First-principles data

Q: What does r2SCAN meta-GGA give for ScZn4Zr3 (P4/mmm)?
A: The V/N is 18.4 A^3/atom.

Q: What does r2SCAN meta-GGA give for Ge4HfScZr4 (P4/m)?
A: The V/N is 19.4 A^3/atom.

Task: estimate the HSE06 hybrid DFT result for O6SSr3 (Cmc21).
Answer: V/N 17.3 A^3/atom

Q: What does r2SCAN+rVV10 give for FeRbTe2 (C2/c)?
A: The V/N is 34.8 A^3/atom.

Task: estimate the r2SCAN+rVV10 result for Ba2O8Sn3 (C2/m).
Answer: V/N 16.0 A^3/atom

Task: estimate the DFT (PBEsol) result for CuScTe2 (R3m).
Answer: V/N 25.5 A^3/atom

Task: estimate the r2SCAN+rVV10 result for Br4In2Tl (C2/m).
Answer: V/N 35.8 A^3/atom

Q: What does GAM give for AgC2KN2 (C2/m)?
A: The V/N is 24.7 A^3/atom.
In experiments on AgC2KN2 (P-31c), the volume is 23.02 Å³/atom (diffraction).